Task: estimate the r2SCAN+rVV10 result for Sn₃AsSe₆ (P2₁/m).
Answer: atomic volume 25.9 Å³/atom

Task: estimate the r²SCAN result for CaTa₄Se₈ (R3̄m).
Answer: real dielectric function ε_1(633 nm) -0.15 and imaginary dielectric function ε_2(633 nm) 2.3

Q: What does r²SCAN give for BaBiAtO6 (P312)?
A: The E above hull is 32 meV per atom, the theoretical density is 6.70 g/cm^3 and the formation energy E_f calculated with spin–orbit coupling (SOC) is -1.143 eV atom⁻¹.

Q: What does GGA-PBEsol give for Ge₅Si₂C (P3m1) (+1.5% [112̄0] uniaxial strain, lateral dimensions fixed)?
A: The electronic DOS in a window of about ±0.2 eV centered on the Fermi energy is 0.085 states/eV per atom, the E_strain is 1.968 meV per atom and the tension-positive uniaxial stress is 2.187 GPa.

Task: estimate the r2SCAN with HSE06 band edges result for Li on the Mg site in kotoite (Mg₃(BO₃)₂) (2a site, fractional coordinates 0, 0, 0, growth limit where the defect forms most readily) (remark: further charges may be stable).
Answer: midgap formation energy -0.51 eV

Task: estimate the r²SCAN result for WRh₂Ir (Cmcm).
Answer: reflectance at 450 nm 65 %, reflectance at 550 nm 62 %, reflectance at 633 nm 61 % and reflectance at 650 nm 60 %

Q: What does r²SCAN give for Fe₅Ge₃ (C2/c)?
A: The Fe 3d partial density of states at the Fermi level per eV per Fe atom is 0.59, the Ge 4s partial density of states at the Fermi level per eV per Ge atom is 0.052 and the Ge 4p partial density of states at the Fermi level per eV per Ge atom is 0.22.

Task: estimate the r²SCAN result for TaCu (Pmmn).
Answer: mean atoms-in-molecules (AIM) charge on Ta 0.50 e and mean atoms-in-molecules (AIM) charge on Cu -0.50 e

Q: What does r2SCAN with HSE06 band edges give for Cd on Ag's site in Ag3AuSe2 (I4132) (in the growth that favours it most)?
A: The formation energy E_f of the defect with charge +1 for a Fermi level at the top of the valence band is 0.09 eV and the formation energy E_f of the defect with charge 0 for a Fermi level at the top of the valence band is 0.97 eV.

Q: What does GFN1-xTB (tight binding) give for Al₄As₃Sb (R3m)?
A: The atomic volume is 22.6 Å³/atom.

Task: estimate the r²SCAN result for Al₂Si₂O₇ (P2₁/m).
Answer: orientationally averaged effective hole mass (harmonic average) 1.945 m₀

Q: What does r2SCAN+rVV10 and r2SCAN give for Mg₂Ga₂S₅ (P3̄m1)?
A: The wavenumber of the most intense infrared band is 276 cm-1, the intensity of the strongest IR band is 1802 km/mol, the sum of IR intensities is 3491 km/mol and the highest polar longitudinal optical phonon frequency is 472 cm-1.

Q: What does HSE06 + spin-orbit coupling give for conduction electrons in NaGeTaO₅ (C2/c)?
A: The max. power factor/τ (T = 300 K) is 4.6 ×10¹⁰ W/(m K² s), the max. power factor/τ (T = 600 K) is 15 ×10¹⁰ W/(m K² s) and the max. power factor/τ (T = 900 K) is 26 ×10¹⁰ W/(m K² s).

Q: What does r²SCAN give for Rb5Au2Te (I4/mcm)?
A: The nearest-neighbour spacing d(Au–Au) is 2.83 Å, the NN Rb–Au separation is 3.57 Å and the NN Rb–Te separation is 3.79 Å.

Task: estimate the r²SCAN result for Ce₅Nb₂O₁₂ (C2/m).
Answer: atomic volume 14.8 Å³/atom

Task: estimate the optB86b-vdW result for ilmenite NaNbO₃.
Answer: atomic volume 12.9 Å³/atom
Measurements on it find a volume of 12.83 Å³/atom (diffraction).